First-principles data

Sn3CaSr [Cmcm] by r²SCAN → ħω_p 3.04 eV, r.m.s. Fermi speed 6.51 ×10⁵ m/s, ρ_0 × λ 36.1 ×10⁻¹⁶ Ω m², ħω_p,min 1.88 eV, highest plasma frequency ω_p in any direction 3.48 eV, figure of merit ρλ along the optimal transport axis 27.1 ×10⁻¹⁶ Ω m²
Tb5C2Br9 [P21/c] by r2SCAN+rVV10 → volume 28.3 Å3/atom [experimental value: volume 28.65 Å³/atom (293 K, diffraction)]
L21 InCu2Y by r²SCAN → formation energy per atom -0.36 eV atom⁻¹
CeS2 [P4/nmm], P on the S site (8-fold site), substitution level 1/16 by PBEsol (remark: doubtful: the cells may be in different spin or electronic states, so their differences needn't come from the stated change) → cell spin magnetic moment 3.011 Bohr magnetons
Zn2Au4Y3 [Amm2] by r²SCAN → N(E_F) including spin-orbit coupling 0.58 per eV per atom
I4/mmm RbAgO(110) grown on P63/mmc LaSeF(0001) by r2SCAN+rVV10 with HSE06 band edges → ΔE_v (RbAgO relative to LaSeF) -0.39 eV, ΔE_c (RbAgO relative to LaSeF) 0.04 eV
Sn3Pt2MgSr2 [Cm] by r²SCAN → number of electrons in occupied 5d states per Pt atom 9.2, normalized first moment of the occupied Pt 5d projected density of states about E_F -3.48 eV, number of electrons in occupied 5s states per Sn atom 1.6, normalized first moment of the occupied Sn 5s projected density of states about E_F -7.47 eV, number of electrons in occupied 5p states per Sn atom 3.2, normalized first moment of the occupied Sn 5p projected density of states about E_F -2.88 eV
NiMg14SrO16 [Pmmm] by r2SCAN+U → number of electrons in occupied 3d states per Ni atom 8.2, centre of gravity of the occupied Ni 3d states with respect to the top of the valence band -3.00 eV, number of electrons in occupied 2p states per O atom 5.5, centre of gravity of the occupied O 2p states with respect to the top of the valence band -3.03 eV
In3RhMg3Ge2 [P-62m] by r²SCAN → CIE 1976 lightness 81, CIELAB a* (+ red, − green) 2, yellowness (b*) -1, CIE 1976 a,b chroma 2
C7H5KO5S [P-1] by r2SCAN + SOC → hole-band spin splitting 0.00 meV, spin-splitting parameter α of the valence band 0.00 eV Å, spin-orbit-induced spin splitting in the conduction band 0.00 meV, SOC-induced spin-splitting parameter α (conduction band) 0.00 eV Å
BiNb3(PO4)6 [R3] by r²SCAN → Pugh's ratio B/G 1.69, longitudinal speed of sound 5.32 km s⁻¹, speed of sound (transverse waves) 3.06 km s⁻¹, average sound velocity 3.40 km s⁻¹, T_Debye 413 K, minimum lattice thermal conductivity 1.1 W m⁻¹ K⁻¹
melt-quenched amorphous Si-N-H (39 at.% N and 19 at.% H, balance Si, ρ = 2.081 g/cm³) by r2SCAN+rVV10 (remark: a learned potential made the glass) → elastic modulus (E) 101.419 GPa, average bond length 1.824 Å, energy of formation -0.657 eV atom⁻¹, hydrostatic pressure -2.731 GPa